Computed values

formula & symmetry & system & functional & result & experiment \\
\hline
Ir₂Te₃ & R3̄c & - & r²SCAN & absorption of a small sphere in water (400 to 700 nm) 9.5 μm²/μm³; absorption of a small sphere in water (700 to 1350 nm) 2.9 μm²/μm³ & - \\
PtNi₂V & I4/mmm & - & r²SCAN & states at the Fermi level 0.66 per eV per atom & - \\
NaRbAu2 & P4/mmm & - & r²SCAN & density of states within about 0.2 eV of the Fermi level 0.096 states/eV per atom & - \\
FeCoBrCl₄ & C2/m & - & r²SCAN+U+rVV10 & electron mass (along b) 9.8 m_e & - \\
alpha-zinc borate phosphate & - & at 600 K & r²SCAN & lattice thermal conductivity within one 100 nm grain (a) 1.1 W/(m K); lattice thermal conductivity within one 100 nm grain (b) 1.0 W/(m K); lattice thermal conductivity within one 100 nm grain (c) 1.3 W/(m K) & - \\
PdAg4Au3 & C2/m & - & r²SCAN & absorption of a small sphere in water (400 to 700 nm) 31 μm²/μm³; absorption of a small sphere in water (700 to 1350 nm) 3.0 μm²/μm³ & - \\
SrNa₂GeCl₆ & R3 & - & MACE-MPA-0 (machine-learned potential) & bulk modulus 22 GPa & - \\
Co₃Fe & I4/mmm & - & r²SCAN & permittivity at 633 nm (ε1) -7.7; permittivity at 633 nm (ε2) 25 & - \\
Hg₆Si₂O₇ & C2/m & - & r²SCAN & calculated band gap 1.83 eV & - \\
NiIrMo₂ & Cmmm & - & LDA & volume 13.5 Å³ per atom & - \\
B20 cobalt monosilicide & - & +2.4% uniaxial strain along [110], other dimensions held & LDA & energy relative to the unstrained cell 7.521 meV/atom; uniaxial stress, positive in tension 9.407 GPa & - \\
elpasolite PuNaCs₂Cl₆ & - & - & r²SCAN+U & formation energy -2.37 eV per atom & formation enthalpy -2292 kJ/mol (ideal cryolite (elpasolite), cubic, single crystal, 298 K, solution calorimetry with thermochemical cycle) \\
chalcopyrite AlGaAs₂ & I4̄2d & - & r²SCAN & band edge's slope at 300 K (valence edge at a fixed lattice) 0.17 meV/K; band edge's zero point shift (valence edge at a fixed lattice) 30 meV; band edge's shift at 300 K (valence edge at a fixed lattice) 65 meV & - \\
Sn₄AgRh₂ & R3̄m & - & r²SCAN & formation energy -0.29 eV per atom & - \\
HgTl₂Ge₂Cl₆ & P1̄ & - & r²SCAN+rVV10 & formation energy -0.93 eV per atom & - \\
C10H26Cl2MgN6O8 & P-1 & - & r²SCAN+rVV10 & electrons per atom (filled shells, N 2p) 3.7; band centre from the valence band top (filled shells, N 2p) -4.95 eV; electrons per atom (filled shells, H 1s) 0.5; band centre from the valence band top (filled shells, H 1s) -6.39 eV; electrons per atom (filled shells, C 2p) 2.6; band centre from the valence band top (filled shells, C 2p) -5.57 eV & - \\